Calculated properties

When rock-salt lanthanum monosulfide [Fm$\bar{3}$m] (-2.4% biaxial strain in the (001) plane, other dimensions held) is calculated with GGA-PBE (remark: without LO-TO splitting), the highest phonon wavenumber at q = 0 (without LO–TO splitting) is 286 1/cm.
We ran r²SCAN on sodium octafluoroprotactinate(V) (Na$_3$PaF$_8$) [I4/mmm] (+2.4% uniaxial strain along [001], other dimensions held) (remark: without LO-TO splitting) and found that its highest phonon wavenumber at q = 0 (without LO–TO splitting) is 536 1/cm.
When padmaite (PdBiSe) is calculated with PET-OMAD-S (machine-learned potential) (remark: without LO-TO splitting), the highest phonon wavenumber at q = 0 (without LO–TO splitting) is 179 1/cm.
We ran r²SCAN on Sc2UO5F2 [P4/mmm] (remark: without LO-TO splitting) and found that its highest phonon wavenumber at q = 0 (without LO–TO splitting) is 687 1/cm.
When CaB$_2$S$_4$ [R$\bar{3}$] is calculated with HSE (remark: without LO-TO splitting), the highest phonon wavenumber at q = 0 (without LO–TO splitting) is 983 1/cm.
When CSi$_7$ [Amm2] is calculated with GGA-PBEsol (remark: without LO-TO splitting), the highest phonon wavenumber at q = 0 (without LO–TO splitting) is 626 1/cm.
When WRu2Al [Fm-3m] is calculated with MACE-MPA-0 (machine-learned potential) (remark: without LO-TO splitting), the highest phonon wavenumber at q = 0 (without LO–TO splitting) is 303 1/cm.
When w-BN [P63mc] (at 16 GPa) is calculated with GGA-PBE (remark: without LO-TO splitting), the highest phonon wavenumber at q = 0 (without LO–TO splitting) is 1140 1/cm. When BN (hexagonal, AA' stacking, P63/mmc) at ambient pressure is measured, the highest zone-centre phonon is 1367 cm⁻¹ (infrared spectroscopy).
We ran PET-OMat-S (machine-learned potential) on alpha-Sn [Fd-3m] (+1% uniaxial strain along [111]) (remark: without LO-TO splitting) and found that its highest phonon wavenumber at q = 0 (without LO–TO splitting) is 177 1/cm. As measured, Sn (alpha (diamond cubic), Fd-3m) has a highest zone-centre phonon of 196.7 cm⁻¹ (film, 300 K, Raman mapping).
We ran r²SCAN on lead formate (Pb(HCO$_2$)$_2$) [P2$_1$2$_1$2] (remark: without LO-TO splitting) and found that its highest phonon wavenumber at q = 0 (without LO–TO splitting) is 2989 1/cm.
We ran r2SCAN+rVV10 on Cs$_2$PdP$_2$ [Cmcm] (remark: without LO-TO splitting) and found that its highest phonon wavenumber at q = 0 (without LO–TO splitting) is 504 1/cm.
When B2 AuZn [Pm-3m] is calculated with rev-vdW-DF2 (remark: without LO-TO splitting), the highest phonon wavenumber at q = 0 (without LO–TO splitting) is 135 1/cm.
We ran DFT-LDA on B2 RuGa [Pm-3m] (-1% biaxial strain in the (110) plane) (remark: without LO-TO splitting) and found that its highest phonon wavenumber at q = 0 (without LO–TO splitting) is 247 1/cm.
When In$_3$P$_2$As [P3m1] (+1.5% biaxial strain in the (0001) plane) is calculated with GGA-PBE (remark: without LO-TO splitting), the highest phonon wavenumber at q = 0 (without LO–TO splitting) is 306 1/cm.
When zinc-blende cadmium telluride (+1% biaxial strain in the (001) plane) is calculated with DFT-LDA (remark: without LO-TO splitting), the highest phonon wavenumber at q = 0 (without LO–TO splitting) is 147 1/cm. Measurements on unstrained CdTe (F-43m) find a highest zone-centre phonon of 141 cm⁻¹ (Raman scattering).
We ran PET-OMAD-S (machine-learned potential) on rock-salt potassium chloride [Fm$\bar{3}$m] (at 4 GPa) (remark: without LO-TO splitting) and found that its highest phonon wavenumber at q = 0 (without LO–TO splitting) is 192 1/cm. In experiments on KCl (Fm-3m) at ambient pressure, the highest zone-centre phonon is 145.4 cm⁻¹.